First-principles data

Formula & Symmetry & Theory & Remark & Pugh's ductility index (B/G) & Longitudinal acoustic velocity [km/s] & Transverse wave speed c$_{T}$ [km/s] & v$_{m}$ [km/s] & Debye temperature [K] & Theoretical minimum κ$_{L}$ [W/(m·K)] & measured \\
\hline
cubic BaMn$_{4}$Sb$_{12}$ & Im$\bar{3}$ & r2SCAN+rVV10 & metallic, and in good metals electrons carry most of the heat & 1.37 & 3.52 & 2.14 & 2.36 & 238 & 0.49 & - \\
tetragonal BeCs$_{3}$F$_{5}$ & I4/mcm & r2SCAN & - & 2.29 & 3.11 & 1.63 & 1.83 & 199 & 0.47 & - \\
rhombohedral InRu$_{4}$Ti$_{3}$ & R$\bar{3}$m & r2SCAN & metallic, and in good metals electrons carry most of the heat & 2.24 & 6.12 & 3.23 & 3.62 & 438 & 1.2 & - \\
ErGe₂Rh₂ & I4/mmm & r2SCAN & metallic, and in good metals electrons carry most of the heat & 2.16 & 4.92 & 2.63 & 2.94 & 340 & 0.85 & - \\
NZP-type As$_{3}$KO$_{12}$Zr$_{2}$ & - & r2SCAN & - & 2.67 & 6.52 & 3.26 & 3.66 & 428 & 1.1 & - \\
monoclinic AsO$_{4}$Sb & P2$_{1}$/m & r2SCAN+rVV10 & - & 1.75 & 3.68 & 2.09 & 2.33 & 284 & 0.73 & - \\
monoclinic O$_{7}$SrV$_{2}$Zn & P2$_{1}$/c & r2SCAN & - & 2.32 & 5.70 & 2.98 & 3.34 & 418 & 1.2 & - \\
triclinic AuS$_{6}$Y$_{3}$ & P$\bar{1}$ & r2SCAN & - & 2.55 & 4.83 & 2.45 & 2.74 & 287 & 0.67 & - \\
K4U5O15(TeO3)2 & P-1 & r2SCAN & - & 1.37 & 3.46 & 2.11 & 2.33 & 269 & 0.64 & - \\
orthorhombic Zr & Ibam & r2SCAN & metallic, and in good metals electrons carry most of the heat & 3.15 & 4.45 & 2.10 & 2.36 & 246 & 0.59 & Zr (P63/mmc): longitudinal speed of sound 4.7 km/s, mean speed of sound 2.692 km/s (polycrystal, 298 K, Debye average of ultrasonic velocities), Debye temperature 291 K (low-temperature value); Zr (hexagonal, P63/mmc): transverse speed of sound 2250 m/s (298 K) \\
tetragonal Ag$_{4}$Sr$_{5}$Zn & P4/mmm & r2SCAN & metallic, and in good metals electrons carry most of the heat & 2.00 & 3.13 & 1.72 & 1.91 & 184 & 0.38 & - \\
tetragonal Al$_{3}$CoSc$_{4}$ & P4/mmm & r2SCAN & metallic, and in good metals electrons carry most of the heat & 1.72 & 6.47 & 3.71 & 4.12 & 464 & 1.1 & - \\